Compound, Symmetry, Case, Theory, Remark, Result, experimental value
MnCo3Ga2, Cmmm, -, r²SCAN, -, zz component of the Mn electric-field-gradient tensor in its principal axis system -1.81 ×10²¹ V/m²; asymmetry parameter η of the Mn EFG tensor 0.54; Mn NQCC (absolute value) 14.5 MHz; highest pure quadrupole resonance frequency of manganese 4.13 MHz; zz component of the Ga electric-field-gradient tensor in its principal axis system 1.01 ×10²¹ V/m²; asymmetry parameter η of the Ga EFG tensor 0.17, -
Mg1 Sc5 Zn6, "Immm, #71", -, r²SCAN, -, shear modulus 47.1 GPa; E 118 GPa; Poisson's ratio 0.25; ρ_calc 4.87 g/cm³; bulk modulus 78.0 GPa; Ranganathan–Ostoja-Starzewski anisotropy index 1.4, -
Cu1 Ga3 Zr2, "P63/mmc, #194", -, r²SCAN, -, zz component of the Zr electric-field-gradient tensor in its principal axis system 0.07 ×10²¹ V/m²; asymmetry parameter η of the Zr EFG tensor 0.00; Zr NQCC (absolute value) 0.317 MHz; highest pure quadrupole resonance frequency of zirconium 0.095 MHz; zz component of the Cu electric-field-gradient tensor in its principal axis system 2.40 ×10²¹ V/m²; asymmetry parameter η of the Cu EFG tensor 0.00, -
Cr3 O8 Rb1, "C2/m, #12", at T = 300 K, r2SCAN+U, -, isochoric heat capacity Cv 1.92 MJ/(m³ K); third- to second-order force ratio F_3/F_2 in percent at classical thermal displacements 14, -
Ag2 O2 Pd1 (013) surface, "Immm, #71", "terminated by O over Ag, from the bulk band edges", HSE06, -, surface IP 6.09 eV, -
Cr3 Cs1 Te5, "C2/m, #12", -, r2SCAN+rVV10, -, net magnetization 0.41 T; degree of spin polarisation at the Fermi energy 91 %, -
Cl10 Mn3 Rb4, "I4/mmm, #139", -, r2SCAN+U+rVV10, -, hole effective mass in the ab plane 7.3 m0; c-axis hole effective mass 4.1 m0, -
Be2 Hf1, "P6/mmm, #191", -, r²SCAN, -, density of states at the Fermi level 0.49 per eV per atom, -
Nb4 Pt1 Ta5, "P4/mmm, #123", -, r²SCAN, -, Fermi-level density of states g(E_F) in the presence of SOC 1.05 per eV per atom; atomisation energy per atom including spin-orbit effects 6.96 eV atom⁻¹, -
Co3 Hf7, "P63mc, #186", -, r²SCAN, -, atomic volume 18.5 Å³ per atom, -
SrSc2Zn9, R-3m, -, r²SCAN, -, density of states at the Fermi level 0.54 per eV per atom, -
As3 Cl1 Mn5 O12, "P63/m, #176", -, r2SCAN+U, -, atomic volume 12.6 Å³ per atom, "volume = 12.53 Å³/atom (296 K, diffraction)"
As1 Ga1 V6, "Pm-3, #200", -, r²SCAN, -, Θ_CW 12 K, -
AgAu6Zn5, Cmmm, -, r²SCAN, -, mean Ag Bader volume 15.4 Å³; mean Au Bader volume 19.9 Å³; mean Zn Bader volume 11.4 Å³, -
Bi2 Cl1 O4 Yb1, "P4/mmm, #123", -, r2SCAN shifted to the HSE06 gap, -, refractive index extrapolated to infinite wavelength 2.14; high-frequency dielectric constant 4.60; index of refraction n for 589 nm light 2.21; static electronic birefringence 0.079; birefringence (λ = 589 nm) 0.084; photon energy hν at the 1 per micron onset of direct absorption 3.41 eV, -
Al2 Ga3 Sb6 Tl1, "P3m1, #156", -, HSE06, doubtful: the gap is so narrow that the bands may be inverted, electron effective mass m* 0.05 m0, -
PtGeO4, C2/m, -, HSE06, -, theoretical band gap 3.54 eV, -
LiSrInAs2, C2/m, -, r2SCAN+rVV10, -, Sr NQCC (absolute value) 52.8 MHz; highest pure quadrupole resonance frequency of strontium 8.54 MHz; zz component of the In electric-field-gradient tensor in its principal axis system 7.57 ×10²¹ V/m²; asymmetry parameter η of the In EFG tensor 0.62; In NQCC (absolute value) 141 MHz; highest pure quadrupole resonance frequency of indium 22.8 MHz, -
Ca1 Cu2 F8, "I422, #97", -, r²SCAN, signs depend on the cell's orientation, r41^el 0.00 pm/V, -
Y2Rh3Ir2B4, Fmmm, -, r²SCAN, -, Fermi-level density of states g(E_F) in the presence of SOC 0.36 per eV per atom; atomisation energy per atom including spin-orbit effects 6.41 eV atom⁻¹, -
Ca1 Ge1 Li2 O4, "I-42m, #121", -, r²SCAN, -, electron effective mass m* 0.49 m0, -
Al1 La6 Y1, "P4/mmm, #123", -, r²SCAN, -, bulk modulus B 32 GPa, -
Ba1 P2 Rh4, "P42/mnm, #136", -, r²SCAN, -, imaginary dielectric function ε_2 (interband only) at 3 eV 11; imaginary dielectric function ε_2 (interband only) at 5 eV 6.7, -
Al1 N1 Sc3, "Cmmm, #65", -, r²SCAN, -, "ħω_p (intraband, unscreened) 2.28 eV; minimum Drude plasma frequency over polarization directions 1.66 eV; ħω of the lowest plasmon 13.86 eV; solar absorptance of an opaque sample 52 %; visible transmittance T_vis at a film thickness of 10 nm 26 %; spectral width of the indefinite-permittivity range 0.00 eV", -
Pb1 Se5 Sn4, "R-3m, #166", -, HISS, -, atomic volume 27.4 Å³ per atom, -
Cs4 I1 O5, "I4, #79", -, r2SCAN+rVV10 shifted to the HSE06 gap, -, refractive index extrapolated to infinite wavelength 1.83; high-frequency dielectric constant 3.34; index of refraction n for 589 nm light 1.87; static electronic birefringence 0.115; birefringence (λ = 589 nm) 0.142; photon energy hν at the 1 per micron onset of direct absorption 3.01 eV, -
Cl2 Co1 S2, "C2/m, #12", -, r²SCAN, -, a-axis lattice constant 5.873 Å; unit cell dimension b 10.13 Å; c lattice constant 7.434 Å, -
Mo5Pt, Cmmm, -, PBEsol, -, ρ_calc 12.21 g/cm³; mean nearest-neighbour (NN) spacing 2.680 Å; a-axis lattice constant 4.274 Å; unit cell dimension b 12.85 Å; c lattice constant 3.343 Å; avg. 1NN shell distance (Mo site) 2.871 Å, -
ordered ZnSe0.5Te0.5, "P3m1, #156", under 0.5 GPa pressure, HSE06, -, dilatation ΔV/V -0.916 %, -
S4 Sc1 Ta1, "C2/m, #12", -, r2SCAN+rVV10, -, atomisation energy per atom including spin-orbit effects 5.57 eV atom⁻¹, -
MgCrV(PO4)2F2, P-1, -, r2SCAN+U, -, magnetization M 0.00 Bohr magnetons per atom, -
CuSc7Zr8N16, P-3m1, -, r²SCAN, -, "γ (most stable face and termination, N-rich limit) 1.34 J/m²; electron work function for the energetically most favorable surface orientation and termination in the nitrogen-rich limit 3.65 eV", -